Calculated properties

Task: estimate the first-order quasi-harmonic phonons in HSE06 (with r2SCAN's k-mesh correction) result for the magnesium mercury telluride MgHgTe2 [R3m, no. 160].
Answer: Reuss bulk modulus BR at 300 K (HSE06) 37.6 GPa, mean linear thermal expansion coefficient from 300 to 1000 K calculated with HSE06 7.2 10⁻⁶/K, coefficient of linear thermal expansion αL at 300 K, averaged over directions (HSE06 hybrid functional) 6.8 10⁻⁶/K, HSE06 Grüneisen parameter γ at 300 K 0.67, HSE06 isobaric heat capacity at 300 K 96.4 J/(mol K) and HSE06 thermal pressure coefficient at 300 K 0.77 MPa/K

Task: estimate the first-order quasi-harmonic phonons in HSE06 (with r2SCAN's k-mesh correction) result for Al2GeTe [I-42d, no. 122].
Answer: Reuss bulk modulus BR at 300 K (HSE06) 53.9 GPa, mean linear thermal expansion coefficient from 300 to 1000 K calculated with HSE06 6.6 10⁻⁶/K, coefficient of linear thermal expansion αL at 300 K, averaged over directions (HSE06 hybrid functional) 5.9 10⁻⁶/K, HSE06 Grüneisen parameter γ at 300 K 0.69, HSE06 isobaric heat capacity at 300 K 90.8 J/(mol K) and HSE06 thermal pressure coefficient at 300 K 0.97 MPa/K

Task: estimate the first-order quasi-harmonic phonons in HSE06 (with r2SCAN's k-mesh correction) result for SrMg2N2 [P-3m1].
Answer: Reuss bulk modulus BR at 300 K (HSE06) 97.9 GPa, mean linear thermal expansion coefficient from 300 to 1000 K calculated with HSE06 12.7 10⁻⁶/K, coefficient of linear thermal expansion αL at 300 K, averaged over directions (HSE06 hybrid functional) 11.1 10⁻⁶/K, HSE06 Grüneisen parameter γ at 300 K 1.43, HSE06 isobaric heat capacity at 300 K 102.5 J/(mol K) and HSE06 thermal pressure coefficient at 300 K 3.33 MPa/K

Task: estimate the first-order quasi-harmonic phonons in HSE06 (with r2SCAN's k-mesh correction) result for the calcium hafnium oxide CaHf15O31 [P1, no. 1].
Answer: Reuss bulk modulus BR at 300 K (HSE06) 197.3 GPa, mean linear thermal expansion coefficient from 300 to 1000 K calculated with HSE06 6.8 10⁻⁶/K, coefficient of linear thermal expansion αL at 300 K, averaged over directions (HSE06 hybrid functional) 5.7 10⁻⁶/K, HSE06 Grüneisen parameter γ at 300 K 1.29, HSE06 isobaric heat capacity at 300 K 898 J/(mol K) and HSE06 thermal pressure coefficient at 300 K 3.39 MPa/K

Task: estimate the first-order quasi-harmonic phonons in HSE06 (with r2SCAN's k-mesh correction) result for CdAlSbTe [R3m, no. 160].
Answer: Reuss bulk modulus BR at 300 K (HSE06) 46.0 GPa, mean linear thermal expansion coefficient from 300 to 1000 K calculated with HSE06 5.9 10⁻⁶/K, coefficient of linear thermal expansion αL at 300 K, averaged over directions (HSE06 hybrid functional) 5.5 10⁻⁶/K, HSE06 Grüneisen parameter γ at 300 K 0.62, HSE06 isobaric heat capacity at 300 K 94.8 J/(mol K) and HSE06 thermal pressure coefficient at 300 K 0.76 MPa/K

Task: estimate the first-order quasi-harmonic phonons in HSE06 (with r2SCAN's k-mesh correction) result for the magnesium zinc telluride Mg2ZnTe3 [Cc, no. 9].
Answer: Reuss bulk modulus BR at 300 K (HSE06) 39.1 GPa, mean linear thermal expansion coefficient from 300 to 1000 K calculated with HSE06 7.2 10⁻⁶/K, coefficient of linear thermal expansion αL at 300 K, averaged over directions (HSE06 hybrid functional) 6.6 10⁻⁶/K, HSE06 Grüneisen parameter γ at 300 K 0.65, HSE06 isobaric heat capacity at 300 K 142.8 J/(mol K) and HSE06 thermal pressure coefficient at 300 K 0.79 MPa/K

Task: estimate the first-order quasi-harmonic phonons in HSE06 (with r2SCAN's k-mesh correction) result for α-PbO2-type zinc difluoride (ZnF2).
Answer: Reuss bulk modulus BR at 300 K (HSE06) 97.7 GPa, mean linear thermal expansion coefficient from 300 to 1000 K calculated with HSE06 13.0 10⁻⁶/K, coefficient of linear thermal expansion αL at 300 K, averaged over directions (HSE06 hybrid functional) 11.5 10⁻⁶/K, HSE06 Grüneisen parameter γ at 300 K 1.11, HSE06 isobaric heat capacity at 300 K 66.0 J/(mol K) and HSE06 thermal pressure coefficient at 300 K 3.43 MPa/K
When ZnF2 (P42/mnm) is measured, the bulk modulus is 105.2 GPa (adiabatic), the linear thermal expansion coefficient is 9.8 10⁻⁶/K, the Grüneisen parameter is 0.97 and the heat capacity is 65.7 J/(mol K) (298 K).

Q: What does first-order quasi-harmonic phonons in HSE06 (with r2SCAN's k-mesh correction) give for ytterbium(II) bromide (YbBr2) [Pnnm, no. 58]?
A: The Reuss bulk modulus BR at 300 K (HSE06) is 16.0 GPa, the coefficient of linear thermal expansion αL at 300 K, averaged over directions (HSE06 hybrid functional) is 23.3 10⁻⁶/K, the HSE06 Grüneisen parameter γ at 300 K is 1.03, the HSE06 isobaric heat capacity at 300 K is 75.3 J/(mol K), the HSE06 thermal pressure coefficient at 300 K is 1.21 MPa/K and the V(300 K) from first-order QHA with HSE06 is 35.39 A^3/atom.
When it is measured, the volume is 33.46 Å³/atom (diffraction).

Q: What does first-order quasi-harmonic phonons in HSE06 (with r2SCAN's k-mesh correction) give for GaAlSb2 [R3m]?
A: The Reuss bulk modulus BR at 300 K (HSE06) is 53.6 GPa, the coefficient of linear thermal expansion αL at 300 K, averaged over directions (HSE06 hybrid functional) is 5.5 10⁻⁶/K, the HSE06 Grüneisen parameter γ at 300 K is 0.68, the HSE06 isobaric heat capacity at 300 K is 93.2 J/(mol K), the HSE06 thermal pressure coefficient at 300 K is 0.89 MPa/K and the V(300 K) from first-order QHA with HSE06 is 29.32 A^3/atom.

Task: estimate the first-order quasi-harmonic phonons in HSE06 (with r2SCAN's k-mesh correction) result for the lanthanum indium telluride La2InTe [Cmcm, no. 63].
Answer: Reuss bulk modulus BR at 300 K (HSE06) 52.0 GPa, mean linear thermal expansion coefficient from 300 to 1000 K calculated with HSE06 11.9 10⁻⁶/K, coefficient of linear thermal expansion αL at 300 K, averaged over directions (HSE06 hybrid functional) 11.7 10⁻⁶/K, HSE06 Grüneisen parameter γ at 300 K 1.53, HSE06 isobaric heat capacity at 300 K 100.8 J/(mol K) and HSE06 thermal pressure coefficient at 300 K 1.88 MPa/K

Task: estimate the first-order quasi-harmonic phonons in HSE06 (with r2SCAN's k-mesh correction) result for ZnAl2GeN4 [I-42m].
Answer: Reuss bulk modulus BR at 300 K (HSE06) 195.5 GPa, mean linear thermal expansion coefficient from 300 to 1000 K calculated with HSE06 5.1 10⁻⁶/K, coefficient of linear thermal expansion αL at 300 K, averaged over directions (HSE06 hybrid functional) 3.5 10⁻⁶/K, HSE06 Grüneisen parameter γ at 300 K 0.82, HSE06 isobaric heat capacity at 300 K 130.4 J/(mol K) and HSE06 thermal pressure coefficient at 300 K 2.04 MPa/K

Task: estimate the first-order quasi-harmonic phonons in HSE06 (with r2SCAN's k-mesh correction) result for TiO2-II [Pbcn].
Answer: Reuss bulk modulus BR at 300 K (HSE06) 228.1 GPa, mean linear thermal expansion coefficient from 300 to 1000 K calculated with HSE06 8.1 10⁻⁶/K, coefficient of linear thermal expansion αL at 300 K, averaged over directions (HSE06 hybrid functional) 6.7 10⁻⁶/K, HSE06 Grüneisen parameter γ at 300 K 1.54, HSE06 isobaric heat capacity at 300 K 55.8 J/(mol K) and HSE06 thermal pressure coefficient at 300 K 4.62 MPa/K
Experiment gives it a bulk modulus of 206 GPa (quasi-hydrostatic compression in a laser-heated diamond anvil cell). Experiment gives TiO2 (phase not stated) a linear thermal expansion coefficient of 8.97 10⁻⁶/K (299 to 728 K, axis average (2a+c)/3) and a Grüneisen parameter of 1.28. Experiment gives TiO2 (rutile, P42/mnm) a heat capacity of 55.1 J/(mol K) (298.15 K).

Task: estimate the first-order quasi-harmonic phonons in HSE06 (with r2SCAN's k-mesh correction) result for the zinc indium aluminum telluride ZnInAlTe4 [I-4, no. 82].
Answer: Reuss bulk modulus BR at 300 K (HSE06) 27.9 GPa, coefficient of linear thermal expansion αL at 300 K, averaged over directions (HSE06 hybrid functional) 9.0 10⁻⁶/K, HSE06 Grüneisen parameter γ at 300 K 0.65, HSE06 isobaric heat capacity at 300 K 167.3 J/(mol K), HSE06 thermal pressure coefficient at 300 K 0.77 MPa/K and V(300 K) from first-order QHA with HSE06 33.23 A^3/atom

Q: What does first-order quasi-harmonic phonons in HSE06 (with r2SCAN's k-mesh correction) give for ZnAlSbTe [R3m]?
A: The Reuss bulk modulus BR at 300 K (HSE06) is 49.7 GPa, the coefficient of linear thermal expansion αL at 300 K, averaged over directions (HSE06 hybrid functional) is 6.9 10⁻⁶/K, the HSE06 Grüneisen parameter γ at 300 K is 0.79, the HSE06 isobaric heat capacity at 300 K is 94.0 J/(mol K), the HSE06 thermal pressure coefficient at 300 K is 1.04 MPa/K and the V(300 K) from first-order QHA with HSE06 is 29.42 A^3/atom.

Q: What does first-order quasi-harmonic phonons in HSE06 (with r2SCAN's k-mesh correction) give for the calcium gallium arsenide Ca3GaAs3 [Pnma, no. 62]?
A: The Reuss bulk modulus BR at 300 K (HSE06) is 45.0 GPa, the mean linear thermal expansion coefficient from 300 to 1000 K calculated with HSE06 is 15.3 10⁻⁶/K, the coefficient of linear thermal expansion αL at 300 K, averaged over directions (HSE06 hybrid functional) is 14.8 10⁻⁶/K, the HSE06 Grüneisen parameter γ at 300 K is 1.31, the HSE06 isobaric heat capacity at 300 K is 168.7 J/(mol K) and the HSE06 thermal pressure coefficient at 300 K is 2.08 MPa/K.